Simulation summary

r2SCAN and r2SCAN+rVV10 predicts that Rb₂Se₄W (space group No. 62) has an εs of 7. DFT-r2SCAN gives FO₁₀Si₃Y₃ (space group No. 14) an εs of 10. DFT-r2SCAN predicts that aravaipaite (Pb₃AlF₉·H₂O) (space group No. 2) has an εs of 26. DFT-r2SCAN gives Cu₂GaInS₄ (space group No. 121) an εs of 11. DFT-r2SCAN predicts that O₆PtSrTe (space group No. 149) has an εs of 9. DFT-PBEsol predicts that O₈Ta₂Zn₃ (space group No. 64) has an εs of 11. DFT-PBEsol predicts that LiO₆Pb₂Sc (space group No. 146) ([112̄0] axis strained uniaxially by -0.8%) (remark: doubtful) has an εs of 19. DFT-PBEsol gives MgCd3Se3S (space group R3m) (remark: doubtful) an εs of 10. r2SCAN+U and HSE06 predicts that Mn2Te3O8 (space group C2/c) has an εs of 17. DFT-r2SCAN gives BaGa₂O₃S (space group No. 44) an εs of 12. DFT-r2SCAN predicts that 3R-AlCuO₂ has an εs of 9. In the lab, it shows a static permittivity of 5.5 (single crystal, along c, polarized infrared reflectance). r2SCAN+U and HSE06 gives CaCoF₆Ni (space group No. 102) an εs of 6. DFT-r2SCAN gives F₆RbTa (space group No. 225) ([111] axis strained uniaxially by +1%) an εs of 3. DFT-PBEsol gives Ca₆SSeTe₄ (space group No. 12) (at the lattice parameters of Sr₆SeSTe₄) an εs of 21. DFT-PBEsol predicts that CdMg₂S₄Zn (space group No. 156) has an εs of 8. DFT-PBEsol gives α-Bi₂O₃ an εs of 34. In experiments on it, the static permittivity is 18.2 (298 K, at 2 MHz).